Simulation summary

InB3O6 (Ibam) by r²SCAN shifted to the HSE06 gap => refractive index n (λ → ∞) 1.76, optical permittivity ε_opt 3.08, optical constant n at 589 nm 1.78, birefringence in the long-wavelength limit 0.063, optical anisotropy Δn (589 nm) 0.069, Abbe number 56
beta-cuprous aluminum chloride by r²SCAN+rVV10 shifted to the HSE06 gap => refractive index n (λ → ∞) 1.74, optical permittivity ε_opt 3.01, optical constant n at 589 nm 1.76, birefringence in the long-wavelength limit 0.014, optical anisotropy Δn (589 nm) 0.015, Abbe number 44
orthorhombic SrCaMgAsP (Cmc2_1) by r²SCAN+rVV10 shifted to the HSE06 gap => refractive index n (λ → ∞) 2.72, optical permittivity ε_opt 7.42, optical constant n at 589 nm 3.10, birefringence in the long-wavelength limit 0.042, optical anisotropy Δn (589 nm) 0.067, direct-transition absorption onset at α = 1 × 10⁴ cm⁻¹ 2.20 eV
C10H12F2O2S (P21) by r²SCAN+rVV10 shifted to the HSE06 gap => refractive index n (λ → ∞) 1.69, optical permittivity ε_opt 2.87, optical constant n at 589 nm 1.73, birefringence in the long-wavelength limit 0.174, optical anisotropy Δn (589 nm) 0.195, Abbe number 31
orthorhombic NiCO3 (nickelous carbonate) (Pna2_1) by r²SCAN+U shifted to the HSE06 gap => refractive index n (λ → ∞) 1.78, optical permittivity ε_opt 3.15, optical constant n at 589 nm 1.80, birefringence in the long-wavelength limit 0.092, optical anisotropy Δn (589 nm) 0.098, Abbe number 41 [expt.: NiCO3 (R-3c): refractive index = 1.93 (at 589 nm, in the basal plane, optical examination in visible light)]
trigonal Al2TeO6 (P321) by r²SCAN shifted to the HSE06 gap => refractive index n (λ → ∞) 1.84, optical permittivity ε_opt 3.39, optical constant n at 589 nm 1.86, birefringence in the long-wavelength limit 0.064, optical anisotropy Δn (589 nm) 0.066, Abbe number 56
orthorhombic CuFe2S3 by r²SCAN shifted to the HSE06 gap => refractive index n (λ → ∞) 3.14, optical permittivity ε_opt 9.87, optical constant n at 589 nm 4.28, birefringence in the long-wavelength limit 0.147, optical anisotropy Δn (589 nm) 0.590, direct-transition absorption onset at α = 1 × 10⁴ cm⁻¹ 2.07 eV
BaNiC2 (Amm2) by r²SCAN shifted to the HSE06 gap => refractive index n (λ → ∞) 3.24, optical permittivity ε_opt 10.5, optical constant n at 589 nm 4.10, birefringence in the long-wavelength limit 0.633, optical anisotropy Δn (589 nm) 1.263, direct-transition absorption onset at α = 1 × 10⁴ cm⁻¹ 1.22 eV
rhombohedral Na3Rh3PuS8 (R-3m) by r²SCAN shifted to the HSE06 gap => refractive index n (λ → ∞) 2.85, optical permittivity ε_opt 8.14, optical constant n at 589 nm 3.33, birefringence in the long-wavelength limit 0.437, optical anisotropy Δn (589 nm) 0.681, direct-transition absorption onset at α = 1 × 10⁴ cm⁻¹ 2.14 eV
tetragonal RbNaOsO4 (I-4) by r²SCAN shifted to the HSE06 gap => refractive index n (λ → ∞) 1.77, optical permittivity ε_opt 3.14, optical constant n at 589 nm 1.84, birefringence in the long-wavelength limit 0.235, optical anisotropy Δn (589 nm) 0.270, direct-transition absorption onset at α = 1 × 10⁴ cm⁻¹ 2.75 eV
MgNb2Rh3Sb3 (Cc) by r²SCAN shifted to the HSE06 gap => refractive index n (λ → ∞) 4.02, optical permittivity ε_opt 16.2, optical constant n at 589 nm 5.46, birefringence in the long-wavelength limit 0.012, optical anisotropy Δn (589 nm) 0.235, direct-transition absorption onset at α = 1 × 10⁴ cm⁻¹ 1.74 eV
monoclinic CsIn4Cl5 (C2/m) by r²SCAN+rVV10 shifted to the HSE06 gap => refractive index n (λ → ∞) 2.11, optical permittivity ε_opt 4.46, optical constant n at 589 nm 2.27, birefringence in the long-wavelength limit 0.016, optical anisotropy Δn (589 nm) 0.034, direct-transition absorption onset at α = 1 × 10⁴ cm⁻¹ 2.70 eV